Lattice constant a: theory against experiment

h-HoMnO3
- calculated, r²SCAN: 6.081 Å
- calculated, GGA-PBE: 6.122 Å
- calculated, PBE0: 6.097 Å
- calculated, vdW-DF2: 6.233 Å
- calculated, HSE: 6.098 Å
- lab: 6.142 Å (hexagonal)

Gd5Sb3 (P63/mcm)
- calculated, GGA-PBEsol: 8.989 Å
- lab: 8.975 Å (D8_8)

LaS2 (P4/nmm)
- calculated, GGA-PBEsol: 3.988 Å
- lab: 4.09 Å (tetragonal (pseudocubic))
- lab: 4.147 Å (Cu2Sb type)

Cr2AgTe4 (Fd-3m)
- calculated, GGA-PBEsol: 11.28 Å
- lab: 11.371 Å (diffraction)

L12 Ni3Sn (Pm-3m)
- calculated, GGA-PBE: 3.73 Å
- calculated, GGA-PBEsol: 3.678 Å
- calculated, r²SCAN: 3.691 Å
- lab: 3.734 Å (single crystal, single-crystal X-ray diffraction)
- lab: 3.735 Å (diffraction)

BaGd2PdO5 (P4/mbm)
- calculated, GGA-PBEsol: 6.554 Å
- calculated, PBE+U: 6.667 Å
- lab: 6.608 Å (diffraction)

K2Hg(CN)4 (Fd-3m)
- calculated, LDA: 12.43 Å
- calculated, r²SCAN: 12.82 Å
- calculated, PBE0: 12.93 Å
- calculated, HSE: 12.92 Å
- calculated, GGA-PBE: 13.01 Å
- lab: 12.79 Å (H1_1 (spinel type), diffraction)
- lab: 12.784 Å (spinel-type, 298 K, neutron powder diffraction)
- lab: 12.786 Å (cubic)

Ni2Mo3O8 (P63mc)
- calculated, revTPSS: 5.728 Å
- calculated, GGA-PBE: 5.775 Å
- calculated, LDA: 5.681 Å
- calculated, GGA-PBEsol: 5.721 Å
- calculated, HSE: 5.708 Å
- lab: 5.747 Å (15 K, neutron powder diffraction)
- lab: 5.757 Å (300 K, powder diffraction)

LaRhP (I41md)
- calculated, r²SCAN: 4.144 Å
- calculated, GGA-PBEsol: 4.1 Å
- lab: 4.185 Å

NiAl2O4 spinel
- calculated, GGA-PBEsol: 8.07 Å
- calculated, r²SCAN: 8.066 Å
- lab: 8.046 Å (partly inverse spinel, inversion parameter 0.375)

ErNi10Si2 (P4/nmm)
- calculated, GGA-PBE: 8.142 Å
- lab: 8.168 Å (diffraction)

NiBr2 (R-3m)
- calculated, rev-vdW-DF2: 3.646 Å
- calculated, PBE+D3(BJ): 3.639 Å
- calculated, r²SCAN+rVV10: 3.642 Å
- lab: 3.708 Å (CdCl2 type)
- lab: 3.71 Å (CdCl2 type, 298 K)
- lab: 3.7 Å (X-ray diffraction)
- lab: 3.715 Å (CdCl2 type)